First-principles data

cubic Li2PdGa (space group F-43m) by GGA-PBEsol => V/N 13.6 Å³ per atom
trigonal GaAlTeO6 (space group P312) by r2SCAN meta-GGA => V/N 10.0 Å³ per atom
rhombohedral Mo3SeS3 (space group R-3) by r2SCAN+rVV10 => V/N 19.1 Å³ per atom
monoclinic NiTeO4 (space group P2/c) by r2SCAN meta-GGA => V/N 10.8 Å³ per atom
CuAu-ordered GaAlN2 (space group P-4m2) by DFT-LDA => V/N 10.6 Å³ per atom
paraelectric SbSI by rev-vdW-DF2 => V/N 29.9 Å³ per atom [measured: volume = 29.49 Å³/atom (diffraction)]
B2 AgCd, +2.4% [111] uniaxial strain by r2SCAN meta-GGA => V/N 18.9 Å³ per atom [measured: unstrained AgCd (Pm-3m): volume = 18.46 Å³/atom (diffraction)]
monoclinic LuSc(BO3)2 (space group P21/c) by r2SCAN meta-GGA => V/N 10.6 Å³ per atom
rock-salt CsF by GGA-PBEsol => V/N 26.3 Å³ per atom [measured: volume = 27.11 Å³/atom (diffraction)]
HfGe (space group Cmcm) by r2SCAN meta-GGA => V/N 19.1 Å³ per atom
fluorite-type SrCl2, -4.5% [111] uniaxial strain by GGA-PBEsol => V/N 27.1 Å³ per atom [measured: unstrained SrCl2 (Fm-3m): volume = 28.23 Å³/atom (diffraction)]
rhombohedral SiB2O5 (space group R32) by r2SCAN+rVV10 => V/N 14.4 Å³ per atom
trigonal Li4AgH3 (space group P3m1) by vdW-DF3-opt2 => V/N 10.1 Å³ per atom
gamma-MoC (space group P-6m2), under 2.5 GPa by PET-OMAD-S (machine-learned potential) => V/N 10.1 Å³ per atom
rhombohedral RbScTe2 (space group R-3m) by GGA-PBE => V/N 34.6 Å³ per atom
Ba3In2O5F2 (space group I4/mmm) by r2SCAN meta-GGA => V/N 16.7 Å³ per atom